First-principles data

LaScSi3 (lanthanum scandium silicide) (Cmcm) by r²SCAN => B0 94 GPa
MgMnO6SiZn (Cmce) by r2SCAN+U => Mn magnetic moment 2.51 Bohr magnetons
Ca3SbI3 (I4132) by r²SCAN => optical dielectric constant calculated with r2SCAN 4.80
LaCo2Ga9 (P6/mmm) by r²SCAN => number of electrons in occupied 4s states per Ga atom 1.1, centroid of the occupied Ga 4s PDOS (EF = 0) -6.91 eV, number of electrons in occupied 4p states per Ga atom 2.1, centroid of the occupied Ga 4p PDOS (EF = 0) -4.38 eV
Au4Ba2GeSb3 (P-4m2) by r2SCAN+rVV10 => calculated VBM–CBM gap 0.00 eV
YAgSb2 (yttrium silver antimonide) (P4/nmm) by r²SCAN => plasma frequency 4.6 eV, root mean square electron velocity on the Fermi surface 0.81 ×10⁶ m/s, spin-summed Fermi-level DOS 0.31 per eV per atom, λe-ph 0.34, λtr 0.47, phonon energy ħω where cumulative λtr(ω) reaches λtr/2 14 meV
MnCrF4 (manganese chromium fluoride) (P21/c), (1 0 0) slab, outermost layer F, subsurface Mn, from the bulk band edges by HSE => CBM depth below vacuum 1.90 eV
TiSb (P213), on the lattice of ZrSb by optB88-vdW => average DOS within approximately ±0.2 eV of the Fermi level 0.712 states/eV per atom
Ca3AuN (Pnma) by r²SCAN => Fermi-level density of states g(EF) in the presence of SOC 0.39 per eV per atom
Y2Ga2Se (yttrium gallium selenide) (R-3m) by HSE (remark: doubtful: it includes the strain energy of another functional's geometry) => ΔEf -1.32 eV atom⁻¹
silica (C2), -0.8% isotropic strain within the (010) plane by non-SCC DFTB (tight binding) => average volume per atom 14.0 Å³ per atom; vs observed: unstrained SiO2 (P3221): volume 12.56 Å³/atom (298 K, diffraction)
TiFeO3 (titanium iron oxide) (R3c) by GGA-PBEsol => average volume per atom 10.1 Å³ per atom; vs observed: TiFeO3 (R-3): volume 10.53 Å³/atom (diffraction)
Sr2NiPt3Ge4 (strontium nickel platinum germanide) (P-4m2) by r²SCAN => hyperbolic window width 0.00 eV, ⟨ε2^inter⟩ (800–2500 nm) 38
K2PtBr4 (P4/mmm) by r2SCAN+rVV10 => K-projected mean phonon frequency 107 cm⁻¹, Pt-projected mean phonon frequency 111 cm⁻¹, Br-projected mean phonon frequency 114 cm⁻¹
BaAgInTe3 (barium silver indium telluride) (P21/m) by r2SCAN+rVV10 => elastic constant C11 39.0 GPa, elastic constant C12 23.8 GPa, elastic constant C13 26.2 GPa, elastic constant C22 64.5 GPa, elastic constant C23 28.7 GPa, elastic constant C33 72.8 GPa
Al5As5GaP (P3m1), -2.4% isotropic strain within the (0001) plane by MGGAC => calculated direct band gap 2.911 eV
MgHgTe2 (I-42d), temperature: 300 by r²SCAN => max. principal κL (300 K, BTE, r2SCAN) 0.80 W m-1 K-1, mean κ_lat at room temperature with no phonon–isotope scattering (r2SCAN phonon BTE) 0.80 W m-1 K-1, four-phonon scattering fraction for heat-carrying modes at room temperature from the Boltzmann transport equation with r2SCAN 31.0 %, phonon mean free path at 50% cumulative lattice thermal conductivity at room temperature (BTE, r2SCAN) 48.3 nm, phononic thermal conductivity κph parallel to the crystallographic a axis at room temperature from the BTE at the r2SCAN level 0.79 W m-1 K-1, component of the lattice thermal conductivity tensor along b at room temperature (DFT-r2SCAN, BTE) 0.79 W m-1 K-1
CaMg2Ni9 (R-3m), neutral Mg vacancy, Mg-rich by r²SCAN => formation energy without structural relaxation 2.72 eV
LaYRh6B4 (Pmmm) by r²SCAN => partial DOS of La 5d states at EF per eV and La atom 0.31, partial DOS of La 4f states at EF per eV and La atom 0.074, partial DOS of Y 4d states at EF per eV and Y atom 0.34, partial DOS of Rh 4d states at EF per eV and Rh atom 0.42, partial DOS of B 2p states at EF per eV and B atom 0.27
Ba3Cu2Sb4 (barium copper antimonide) (C2/m) by r2SCAN+rVV10 => ε2^inter(0.5 eV) 14, ε2^inter(0.75 eV) 10, ε2^inter(1 eV) 6.0, ε2^inter(1.25 eV) 4.2, ε2^inter(1.5 eV) 5.9, ε2^inter(2 eV) 8.1
NaLi2VSe4 (I-42m) by r2SCAN+rVV10 => calculated smallest direct band-gap energy Eg,dir 1.50 eV
intermetallic TaAu3 (Pmmn) by GGA-PBEsol => ΔEf -0.07 eV atom⁻¹
Ni3Se4Te2 (C2/m) by r²SCAN => Fermi-level density of states g(EF) in the presence of SOC 0.35 per eV per atom
MgMn3Fe3P4 (P-6m2) by r²SCAN (remark: metallic, and in good metals electrons carry most of the heat) => bulk-to-shear modulus ratio 1.86, compressional wave velocity 7.08 km/s, transverse speed of sound 3.96 km/s, average speed of sound 4.41 km/s, Debye temperature (ΘD) 570 K, minimal lattice thermal conductivity (k_min) 1.6 W m-1 K-1